Computed values

GdLaS2 (space group R-3m) | r²SCAN | interband ε2 (0.5 eV): 54 | interband ε2 (0.75 eV): 16 | interband ε2 (1 eV): 8.7 | interband ε2 (1.25 eV): 7.6 | interband ε2 (1.5 eV): 4.4 | interband ε2 (2 eV): 2.5
CeB3H12 (space group Fm-3c) | r²SCAN shifted to the HSE06 gap | refractive index at long wavelengths: 1.50 | electronic permittivity: 2.25 | refractive index at 589 nm: 1.51 | Abbe number: 52 | onset of direct absorption at 1 per μm: 4.29 eV | calculated onset above band gap: 0.03 eV
MoWTaAs3 (space group R3) | HSE | density of states within about 0.2 eV of the Fermi level: 0.470 states/eV per atom
PtLi2(10-11) (space group P6/mmm), top layer Li, then Pt | r²SCAN | surface energy: 1.1 J/m²
ordered Ta0.5Nb0.5Te2 (space group P1) | r²SCAN+rVV10 | net moment: 0.0 μB per atom
In2TlRbCl4 (space group P2/m), +3.6% (010) biaxial strain | PET-OMAD-S (machine-learned potential) | energy relative to the unstrained cell: 6.468 meV/atom | mean in-plane stress, positive in tension: 0.872 GPa
ordered KMgP0.5As0.5 (space group P4mm) | PET-OMAD-S (machine-learned potential) | lowest optical phonon at the zone centre (negative if imaginary): 96.14 cm⁻¹
monoclinic Nb2SrO6, strontium vacancy, in the growth environment that most promotes this defect | r²SCAN with HSE06 band edges | formation energy with Fermi level at valence band top (charge +4): -0.57 eV | formation energy with Fermi level at valence band top (charge +3): -0.26 eV | formation energy with Fermi level at valence band top (charge +2): 0.80 eV | formation energy with Fermi level at valence band top (charge +1): 2.04 eV | formation energy with Fermi level at valence band top (charge -2): 6.48 eV
Cu2ZnSnS4 (space group I-4) | r²SCANh | volume: 20 Å³ per atom [experiment: volume = 20.02 Å³/atom (293 K, diffraction)]
IrFeYGe2 (space group I-4m2) | r²SCAN | mean Bader basin volume (Y): 15.3 Å³ | mean Bader basin volume (Fe): 12.7 Å³ | mean Bader basin volume (Ir): 22.1 Å³ | mean Bader basin volume (Ge): 17.8 Å³
Ga2ZnAgLa (space group I-4m2) | r²SCAN | reflectance (450 nm): 52 % | reflectance (550 nm): 51 % | reflectance (633 nm): 51 % | reflectance (650 nm): 50 %
rhombohedral NaAsF6 (space group R-3) | r²SCAN | electron mass (in the ab plane): 1.0 m_e | electron mass (along c): 0.92 m_e
tetragonal CdZnTe2(100) [zincblende (110)]/trirutile MgSb2O6(100) junction | r²SCAN+rVV10 with HSE06 band edges | valence offset (film less substrate): 2.89 eV | conduction offset (film less substrate): 1.15 eV
URhSi (space group Pnma) | r²SCAN | states at the Fermi level: 0.94 per eV per atom
AlGaNP (space group Cm) | HSE | calculated widest gap near the Fermi level: 0.893 eV | calculated gap between filled and empty levels: 0.893 eV
ordered Hg0.2Cd0.8Se (space group R3m) | r²SCAN+rVV10 and r²SCAN (remark: signs depend on the cell's orientation) | piezoelectric strain coefficient (d15): -6.2 pC/N | piezoelectric strain coefficient (d22): -5.2 pC/N | piezoelectric strain coefficient (d31): -3.2 pC/N | piezoelectric strain coefficient (d33): 6.5 pC/N
Wadsley–Roth Nb9O25P (space group I-4), niobium self-interstitial | HSE (remark: By its imaginary polar vibration the perfect crystal would distort at 0 K, and these numbers are for the undistorted form) | transition level above valence band (+5/+4): 3.01 eV | transition level below conduction band (+5/+4): 0.67 eV | transition level above valence band (+4/+3): 3.61 eV | transition level below conduction band (+4/+3): 0.08 eV
Fm-3m Al(110) on Fd-3m La2Zr2O7(110) | r²SCAN+rVV10 with HSE06 band edges (remark: this method failed a lab check: a barrier's change between two metals on one substrate) | electron barrier: 1.07 eV | hole barrier: 4.47 eV
weberite-type NbNd3O7 (space group Cmcm) | r²SCAN | field gradient Vzz (Nb): 5.62 ×10²¹ V/m² | field gradient's asymmetry (Nb): 0.64 | quadrupole coupling size (Nb): 43.5 MHz | highest NQR line (Nb): 7.00 MHz
Ti2Y2O7 (space group Cmc21), p-type conduction | r²SCAN + SOC (remark: The holes are so heavy that they may hop rather than move in bands, which the calculation assumes) | Seebeck coefficient at 900 K (doping 1e+18 per cm³): 864 μV/K | Seebeck coefficient at 900 K (doping 1e+19 per cm³): 666 μV/K | Seebeck coefficient at 900 K (doping 1e+20 per cm³): 467 μV/K | Seebeck coefficient at 900 K (doping 1e+21 per cm³): 269 μV/K
beta-Ga2O3 (space group C2/m), indium-titanium pair (In_Ga–Ti_Ga) | PBE0 | transition level above valence band (+1/0): 3.92 eV
PtS (space group P42/m), hydrogen interstitial | r²SCAN with HSE06 band edges | transition level above valence band (+1/0): 1.21 eV | transition level below conduction band (+1/0): 0.04 eV
RbBrF6 (space group R-3m) | r²SCAN | bulk modulus: 18 GPa
GaV8C4 (space group C2/m) | r²SCAN | volume: 11 Å³ per atom